First-principles data

Al3 As1 In1 P2 Sb1 (#38), at 6 GPa | r2SCAN meta-GGA | lattice constant a 3.978 Å | lattice constant b 8.059 Å | lattice constant c 11.31 Å | density 4.161 g/cm³ | mean distance to the nearest neighbour 2.409 Å | shortest distance from In to its first shell of neighbours 2.478 Å
rock-salt InSe (#225), Gd_In defect, 1 in 16 | DFT (PBEsol) | lattice constant a 5.838 Å | mean distance from the doped site to its 6 nearest neighbours 2.867 Å | change in volume per atom 1.447 %
orthorhombic LaScO3, -1.2% uniaxial strain along [010] | r2SCAN meta-GGA | lattice constant a 5.815 Å | lattice constant b 8.000 Å | lattice constant c 5.698 Å | density 5.810 g/cm³ | mean distance to the nearest neighbour 2.152 Å | shortest distance from Sc to its first shell of neighbours 2.087 Å; vs observed: LaScO3 (Pnma): a = 5.794, b = 8.095, c = 5.678 Å (295 K, on the paper's own axes); unstrained LaScO3 (perovskite, Pnma): density 5.786 g/cm³ (from unit-cell volume)
Ta2Zr (C2/m) | DFT (PBEsol) | lattice constant a 4.723 Å | lattice constant b 4.723 Å | lattice constant c 5.667 Å | density 13.10 g/cm³ | mean distance to the nearest neighbour 2.843 Å | mean distance from Zr to its 8 nearest neighbours 3.004 Å
Mn2 Y1 Zn1 (#160) | DFT (PBEsol) | lattice constant a 3.908 Å | lattice constant c 15.02 Å | density 6.623 g/cm³ | mean distance to the nearest neighbour 2.488 Å
gamma-TaNO, -2.4% biaxial strain in the (001) plane | r2SCAN meta-GGA | lattice constant a 12.75 Å | lattice constant b 3.764 Å | lattice constant c 6.808 Å | density 8.976 g/cm³ | mean distance to the nearest neighbour 1.922 Å | shortest distance from Ta to its first shell of neighbours 1.887 Å; vs observed: TaNO (C2/m): a = 12.931, b = 3.874, c = 6.698 Å (powder X-ray diffraction, on the paper's own axes)
γ-Ti3O5, -1.2% uniaxial strain along [100] | r2SCAN meta-GGA | lattice constant a 9.983 Å | lattice constant b 5.059 Å | lattice constant c 7.218 Å | density 4.386 g/cm³ | mean distance to the nearest neighbour 1.945 Å | shortest distance from Ti to its first shell of neighbours 1.882 Å; vs observed: Ti3O5 (C2/c): a = 10.115, b = 5.074, c = 7.182 Å (on the paper's own axes); unstrained Ti3O5 (γ, monoclinic, C2/c): density 4.35 g/cm³ (X-ray density)
B11 TiAu | MS2 | lattice constant a 3.307 Å | lattice constant c 6.044 Å; vs observed: a = 3.33 Å (TiCu type (B11), room-temperature phase)
eta-AuSn4 (#68) | r2SCAN meta-GGA | lattice constant a 6.490 Å | lattice constant b 12.03 Å | lattice constant c 6.534 Å | density 8.748 g/cm³ | mean distance to the nearest neighbour 2.891 Å | shortest distance from Au to its first shell of neighbours 2.891 Å; vs observed: a = 6.547, b = 11.757, c = 6.496 Å (X-ray diffraction, on the paper's own axes); AuSn4 (Aea2): density 8.931 g/cm³ (297.8 K, specific gravity of alloy at this composition)
P2 Se6 Sn2 (#14) | LAK (remark: it relaxed far from the starting structure) | lattice constant a 7.047 Å | lattice constant b 8.018 Å | lattice constant c 12.477 Å | cell angle β 124.06 degrees; vs observed: a = 6.808, b = 7.682, c = 11.667 Å (single crystal, 293 K, single-crystal X-ray diffraction, on the paper's own axes)
Sr2YScPt4Zn2 (C222) | r2SCAN meta-GGA | lattice constant a 6.026 Å | lattice constant b 12.14 Å | lattice constant c 6.021 Å | density 9.201 g/cm³ | mean distance to the nearest neighbour 2.805 Å
Al1 Ga4 N1 P4 (#1) | HSE06 hybrid DFT | lattice constant a 5.256 Å | lattice constant b 6.419 Å | lattice constant c 6.428 Å | density 4.078 g/cm³ | mean distance to the nearest neighbour 2.154 Å | shortest distance from P to its first shell of neighbours 2.337 Å
NiAs-type AlAs (P63/mmc) | r2SCAN meta-GGA | lattice constant a 3.755 Å | lattice constant c 5.916 Å | density 4.684 g/cm³ | mean distance to the nearest neighbour 2.624 Å | mean distance from Al to its 6 nearest neighbours 2.624 Å; vs observed: AlAs (zincblende, F-43m): density 3.76 g/cm³ (calculated from lattice parameter)
C1 Mg1 N2 (#166), Se_Mg defect, 6.25% Se | HSE06 hybrid DFT | lattice constant a 3.298 Å | lattice constant c 14.09 Å | mean distance from the doped site to its 6 nearest neighbours 2.435 Å | change in volume per atom 1.957 %
GaAlBAs3 (Cm) | r2SCAN meta-GGA | lattice constant a 12.62 Å | lattice constant b 3.772 Å | lattice constant c 5.448 Å
Fe4Pt2Pd3 (C2/m) | r2SCAN meta-GGA | lattice constant a 8.418 Å | lattice constant b 3.817 Å | lattice constant c 8.146 Å | density 12.34 g/cm³ | mean distance to the nearest neighbour 2.648 Å | β of the conventional cell 106.3 °
Sn1 Ta3 (#223), Ca_Sn defect, 1 in 8 | r2SCAN meta-GGA | lattice constant a 5.309 Å | mean distance from the doped site to its 12 nearest neighbours 3.029 Å | change in volume per atom 0.914 %
orthorhombic CsPbBr3, -1.6% uniaxial strain along [010] | r2SCAN meta-GGA | lattice constant a 9.938 Å | lattice constant b 4.536 Å | lattice constant c 16.99 Å | density 5.028 g/cm³ | mean distance to the nearest neighbour 3.112 Å | shortest distance from Br to its first shell of neighbours 2.869 Å; vs observed: CsPbBr3 (Pnma): a = 8.244, b = 11.735, c = 8.198 Å (293 K, diffraction, on the paper's own axes); unstrained CsPbBr3 (orthorhombic, Pnma): density 4.87 g/cm³ (300 K)
S2 Sb2 Sn2 Te3 (#8), -1.5% biaxial strain in the (100) plane | r2SCAN meta-GGA | lattice constant a 13.67 Å | lattice constant b 5.923 Å | lattice constant c 9.502 Å | density 5.534 g/cm³ | mean distance to the nearest neighbour 2.756 Å
As1 Cu3 S4 (#121), O_S defect, 1 in 16 | r2SCAN meta-GGA | lattice constant a 5.258 Å | lattice constant c 10.36 Å | mean distance from the doped site to its 4 nearest neighbours 2.303 Å | change in volume per atom -1.239 %
Hf2 Nb1 S8 Sn1 (#10), +2% uniaxial strain along [001] | r2SCAN+D3(BJ) | lattice constant a 5.835 Å | lattice constant b 3.549 Å | lattice constant c 12.78 Å | density 5.178 g/cm³ | mean distance to the nearest neighbour 2.509 Å | shortest distance from Nb to its first shell of neighbours 2.486 Å
MgCd3S4 (P-4m2), Se substituting for S (next to 2 Cd and 2 Mg), 1 in 16 | r2SCAN meta-GGA | lattice constant a 4.136 Å | lattice constant c 11.65 Å | mean distance from the doped site to its 4 nearest neighbours 2.592 Å | change in volume per atom 0.869 %
Cd1 Se4 Te1 Zn4 (#160), at 1.5 GPa | r2SCAN meta-GGA | lattice constant a 4.077 Å | lattice constant c 50.76 Å | density 5.572 g/cm³ | mean distance to the nearest neighbour 2.477 Å | shortest distance from Te to its first shell of neighbours 2.607 Å | longest distance from Te to its first shell of neighbours 2.723 Å
Pt1 S2 Se2 Ti1 (#164), -2.25% biaxial strain in the (11-20) plane | r2SCAN+rVV10 | lattice constant a 3.521 Å | lattice constant c 11.06 Å | density 6.399 g/cm³ | mean distance to the nearest neighbour 2.453 Å | shortest distance from Pt to its first shell of neighbours 2.473 Å | longest distance from Pt to its first shell of neighbours 2.482 Å
Ge2 Si2 Ti1 W1 (#22) | r2SCAN meta-GGA | lattice constant a 4.740 Å | lattice constant b 8.555 Å | lattice constant c 8.634 Å | density 8.216 g/cm³ | mean distance to the nearest neighbour 2.539 Å | mean distance from W to its 10 nearest neighbours 2.718 Å
Al1 O8 Te2 V1 (#14) | vdW-DF-cx | lattice constant a 7.802 Å | lattice constant b 4.825 Å | lattice constant c 17.542 Å | cell angle β 113.18 degrees; vs observed: a = 7.935 Å (298 K, X-ray diffraction, on the paper's own axes)
CTe2 (Cmce), at 0.5 GPa | r2SCAN+D3(BJ) | lattice constant a 6.800 Å | lattice constant b 6.202 Å | lattice constant c 9.169 Å | density 4.590 g/cm³ | mean distance to the nearest neighbour 1.907 Å
Mg2 O3 Zn1 (#40) | HSE06 hybrid DFT | lattice constant a 5.591 Å | lattice constant b 7.901 Å | lattice constant c 7.869 Å | density 3.095 g/cm³ | mean distance to the nearest neighbour 1.967 Å | shortest distance between two atoms 1.961 Å
Al1 Cu1 Mg14 (#187) | r2SCAN meta-GGA | lattice constant a 6.252 Å | lattice constant c 9.921 Å